Q: What does DFT-HSE06 give for C<sub>7</sub>H<sub>12</sub>O<sub>10</sub>PbS (space group P-1)?
A: The computed E<sub>g</sub> (direct) is 4.44 eV, the computed E<sub>g</sub> (with SOC) is 4.28 eV and the computed smallest direct gap including spin–orbit coupling (SOC) is 4.40 eV.

Q: What does DFT-HSE06 give for Sr<sub>2</sub>SnO<sub>4</sub> (strontium tin oxide) (space group Pbam)?
A: The computed E<sub>g</sub> (direct) is 4.21 eV, the computed E<sub>g</sub> (with SOC) is 4.12 eV and the computed smallest direct gap including spin–orbit coupling (SOC) is 4.20 eV.
In the lab, Sr2SnO4 (Cmce) shows an optical gap of 4.6 eV (roughly, at an unstated temperature, by optical absorption).

Q: What does DFT-HSE06 give for NpHf<sub>2</sub>Se<sub>6</sub> (neptunium hafnium selenide) (space group C2/m)?
A: The computed E<sub>g</sub> (direct) is 1.74 eV.

Task: estimate the DFT-HSE06 result for CaCd(OH)<sub>2</sub>Cl<sub>2</sub> (space group P3m1).
Answer: computed E<sub>g</sub> (direct) 4.97 eV and computed E<sub>g</sub> (with SOC) 4.90 eV

Q: What does r2SCAN+rVV10 give for Ca2AlO3Cl (space group P4/nmm)?
A: The computed E<sub>g</sub> (direct) is 5.35 eV.

Q: What does DFT-HSE06 give for C7H8O2S2 (space group P21/c)?
A: The computed E<sub>g</sub> (direct) is 3.63 eV and the computed E<sub>g</sub> (with SOC) is 3.51 eV.

Q: What does DFT-HSE06 give for BaSrAlRuO6 (space group F-43m)?
A: The computed E<sub>g</sub> (direct) is 2.15 eV, the D<sub>calc</sub> is 6.35 g/cm³ and the energy relative to competing phases is 41 meV per atom.

Task: estimate the GW (G0W0@r2SCAN) result for InTe (indium telluride) (space group P-6m2).
Answer: computed E<sub>g</sub> (direct) 1.26 eV, quasiparticle weight at the valence band maximum 0.77, renormalisation factor Z at the conduction-band minimum 0.79, computed E<sub>g</sub> (with SOC) 1.17 eV and computed smallest direct gap including spin–orbit coupling (SOC) 1.17 eV
Measurements on InTe (I4/mcm) find a band gap of 0.22 eV (polycrystal, optical absorption). Measurements on InTe (tetragonal TlSe-type, I4/mcm) find a band gap of 0.4 eV (77 K, scanning tunnelling spectroscopy).